DFT results

potassium niobium oxide (KNb₅O₁₃) in Pbcm was studied in r²SCAN, where its energy above hull equals 0.0 meV/atom, its cohesive energy equals 6.56 eV/atom and its density equals 4.58 g/cm³. Within r²SCAN, Pr2Co2SiC in Immm is found to have a largest spin moment within a sphere without 4f moments of 0.77 μB. O vacancy in CaV2O6 in C2/m (site 4i at 0.09 0 0.73, in the growth that favours it most) was studied in r²SCAN with HSE06 band edges (remark: further charges may be stable), where its formation energy with Fermi level at valence band top (charge +1) equals -0.85 eV and its formation energy with Fermi level at valence band top (charge 0) equals 3.08 eV. the Ca-Au-In compound CaAu₈In₃ in R3m was studied in r²SCAN, where its field gradient Vzz (Ca) equals -0.37 ×10²¹ V/m², its field gradient's asymmetry (Ca) equals 0.00, its quadrupole coupling size (Ca) equals 0.360 MHz and its highest NQR line (Ca) equals 0.077 MHz. Within HSE06, a (101̄0)-oriented film of Sc-Zr-Zn compound ScZr₂Zn₆ (~13 Å thick ({11-20} of the parent hexagonal lattice), outermost Zn replaced by Mg) is found to have a density of states within about 0.2 eV of the Fermi level of 0.527 states/eV per atom. Within HSE06+BSE, RbLiGeF₆ in P312 is found to have a binding energy of the lowest direct exciton of 3.096 eV, an energy of the lowest bright exciton of 6.541 eV and a refractive index at 589 nm with excitons of 1.439. Within r²SCAN+rVV10, C₈H₁₂CaN₂O₈ in P2₁/c is found to have an elastic constant (C44) of 19.6 GPa, an elastic constant (C55) of 16.3 GPa, an elastic constant (C66) of 20.9 GPa, an elastic constant (C15) of 0.3 GPa, an elastic constant (C25) of 2.6 GPa and an elastic constant (C35) of 6.6 GPa. Within r²SCAN+SOC, Ba₂SrCaSb₂O in Immm (remark: The undoped crystal's own electrons and holes change the coefficient by 10 μV/K or more up to 10¹⁹ per cm³ at 900 K, and the second set's often at heavier doping and lower temperature too. Those values hang on the gap, and on giving electrons and holes the same relaxation time. r2SCAN usually makes a gap too narrow. HSE06 gives these bands a gap of 0.76 eV) is found to have a undoped conductivity over relaxation time (300 K) of 2.5e-05 ×10¹⁸ per Ω m s, a undoped conductivity over relaxation time (600 K) of 0.015 ×10¹⁸ per Ω m s and a undoped conductivity over relaxation time (900 K) of 0.16 ×10¹⁸ per Ω m s. the interface between crystalline TiZrN₂ and ZrO₂, interfacial oxygen 2 nm⁻² was studied in r²SCAN (remark: a learned potential made the glass; this method failed its lab check), where its effective work function equals 4.122 eV. When Ba2P2O7 (Pnma) is measured, the density is 3.9 g/cm³ (orthorhombic, 293 K). alpha-Ba₂P₂O₇ was studied in r²SCAN, where its energy above hull equals 0.0 meV/atom, its cohesive energy equals 5.81 eV/atom and its density equals 4.10 g/cm³. Holes in spinel Sn3N4 in Fd-3m was studied in r²SCAN+SOC (remark: The undoped crystal's own electrons and holes change the coefficient by 10 μV/K or more up to 10¹⁹ per cm³ at 900 K, and the second set's often at heavier doping and lower temperature too. Those values, of which some even have their sign reversed, hang on the gap, and on giving electrons and holes the same relaxation time. r2SCAN usually makes a gap too narrow. HSE06 gives these bands a gap of 1.64 eV), where its highest power factor over relaxation time (300 K) equals 71 ×10¹⁰ W/(m K² s), its highest power factor over relaxation time (600 K) equals 85 ×10¹⁰ W/(m K² s) and its highest power factor over relaxation time (900 K) equals 90 ×10¹⁰ W/(m K² s). As measured, RbLaS2 (R-3m) has a band gap of 3.84 eV (doped, band edge in photoluminescence excitation). rubidium lanthanum sulfide (RbLaS₂) in R3̄m was studied in HSE06 (remark: doubtful), where its theoretical band gap equals 3.50 eV. KThSb₂Se₆ in P2₁/c was studied in r²SCAN+SOC, where its valence spin splitting equals 0.00 meV, its valence spin splitting coefficient α equals 0.00 eV Å, its conduction spin splitting equals 0.00 meV and its conduction spin splitting coefficient α equals 0.00 eV Å. Zr2FePtSb2 in I-42d was studied in HSE06, where its theoretical band gap equals 1.54 eV. Within r²SCAN, the Sr-Y-Sn compound Sr₃YSn₁₂ in P4/mmm is found to have an absorption of a small sphere in water (400 to 700 nm) of 11 μm²/μm³ and an absorption of a small sphere in water (700 to 1350 nm) of 2.0 μm²/μm³. Be on B's site in MgSn(BO3)2 in R-3 (in the growth that favours it most) was studied in r²SCAN with HSE06 band edges, where its formation energy with Fermi level in mid gap equals 1.20 eV. the Mg-Ag-Bi compound Mg₄Ag₅Bi in P4/mmm was studied in r²SCAN (remark: doubtful: the k-mesh, or the interpolation on it, may be too coarse), where its lattice constant c equals 17.03 Å. sanmartinite (ZnWO₄) was studied in AMSET without the carriers' screening of phonons (r²SCAN's bands fitted to HSE06's, with spin-orbit coupling), where its mobility of electrons at 900 K by AMSET equals 1 cm²/(V s), its peak power factor with electrons at 900 K by AMSET equals 1.8 μW/(cm K²), its Seebeck coefficient with 10¹⁹ electrons per cm³ at 900 K by AMSET equals -488 μV/K, its peak figure of merit with electrons at 900 K for an assumed lattice equals 0.15, its mobility of electrons at 900 K by AMSET along the second-best axis equals 1 cm²/(V s) and its rate at which polar phonons scatter electrons in the pure crystal at 900 K equals 807.3 per ps. SrCa7Mn6Ti2O22 in P1 was studied in r²SCAN+U, where its states at the Fermi level per eV per atom of its element (Sr 4d) equals 0.007, its states at the Fermi level per eV per atom of its element (Ca 3d) equals 0.003, its states at the Fermi level per eV per atom of its element (Mn 3d) equals 0.15, its states at the Fermi level per eV per atom of its element (Ti 3d) equals 0.007 and its states at the Fermi level per eV per atom of its element (O 2p) equals 0.027. nickel cobalt selenide (Ni₃CoSe₈) in C2/m was studied in r²SCAN+rVV10, where its states at the Fermi level per eV per atom of its element (Ni 3d) equals 0.27, its states at the Fermi level per eV per atom of its element (Co 3d) equals 0.27 and its states at the Fermi level per eV per atom of its element (Se 4p) equals 0.26. CuMgP₂O₇ in P1̄ was studied in r²SCAN+U, where its energy above hull equals 28 meV/atom and its density equals 3.51 g/cm³. V(Al) in indium aluminum nitride (InAl₃N₄) in Cm (2a site at (0.75, 0, 0.09)) was studied in HSE06 (remark: further charges may be stable), where its transition level above valence band (+3/+2) equals 0.48 eV, its transition level below conduction band (+3/+2) equals 3.03 eV, its transition level above valence band (0/-1) equals 1.26 eV and its transition level below conduction band (0/-1) equals 2.25 eV. Ca₂GaGeN in P2₁/m was studied in HSE06+SOC, where its undoped Seebeck coefficient with scattering by density of states (300 K) equals 695 μV/K, its undoped Seebeck coefficient with scattering by density of states (600 K) equals 373 μV/K and its undoped Seebeck coefficient with scattering by density of states (900 K) equals 266 μV/K. Within r²SCAN, the Hf-Nb-Ni compound HfNbNi₆ in P6̄m2 is found to have a field gradient Vzz (Hf) of -9.74 ×10²¹ V/m², a field gradient's asymmetry (Hf) of 0.00, a quadrupole coupling size (Hf) of 794 MHz, a highest NQR line (Hf) of 170 MHz, a field gradient Vzz (Nb) of -6.00 ×10²¹ V/m² and a field gradient's asymmetry (Nb) of 0.00.